Simulation summary

Compound  Symmetry  System  Method  Fractional contribution of the wave-like channel to κ_ph at T = 300 K from the BTE using a machine-learning potential (MLP) [%]  4ph share of the total scattering rate of heat-carrying phonons at 300 K (phonon BTE with an ML potential) [%]  Thermal-conductivity-weighted median phonon mean free path at 300 K from the BTE with a machine-learning interatomic potential [nm]  a-axis lattice thermal conductivity at 300 K (BTE, machine-learned potential) [W/m·K]  Lattice contribution to the thermal conductivity along b at 300 K (Boltzmann transport, ML interatomic potential) [W/m·K]  c-axis lattice thermal conductivity at 300 K from the Boltzmann transport equation with a machine-learned potential [W/m·K]  expt.
Cs5Mg2Bi3  Cmcm  temperature: 300  Boltzmann equation in PET-MAD, on a structure that the potential relaxed and DFT didn't  24.56  18.8  7.8  0.28  0.30  0.55  -
AgAlSi2As4  I-4  temperature: 300  Boltzmann equation in PET-MAD, on a structure that the potential relaxed and DFT didn't  1.34  12.8  95.4  8.22  8.22  5.98  -
KZnF3  Pm-3m  temperature: 300  Boltzmann equation in PET-MAD, on a structure that the potential relaxed and DFT didn't  14.00  24.0  3.3  3.46  3.46  3.46  thermal conductivity 5.5 W/(m K) (295 K)
MgZnNI  Pbca  temperature: 300  Boltzmann equation in PET-MAD, on a structure that the potential relaxed and DFT didn't  26.65  11.7  5.3  1.74  1.34  1.24  -
LiYSn  F-43m  temperature: 300  Boltzmann equation in PET-MAD, on a structure that the potential relaxed and DFT didn't  0.00  26.0  551.7  14.60  14.60  14.60  -
SrFe3PdSb12  R-3  temperature: 300  Boltzmann equation in PET-MAD, on a structure that the potential relaxed and DFT didn't  2.83  7.0  97.9  6.78  6.78  7.84  -
As2Te2Se  P21/c  temperature: 300  Boltzmann equation in PET-MAD, on a structure that the potential relaxed and DFT didn't  16.11  9.5  12.9  0.34  0.54  0.72  -
GdScO3  R3c  temperature: 300  Boltzmann equation in PET-OMat, on a structure that the potential relaxed and DFT didn't  5.43  4.9  85.7  7.66  7.66  7.16  GdScO3 (Pnma): thermal conductivity 3.5 W/(m K) (350 K, 3-omega)
MoO3  P21/c  temperature: 300  Boltzmann equation in PET-MAD, on a structure that the potential relaxed and DFT didn't  13.29  8.8  11.7  4.60  5.59  4.02  -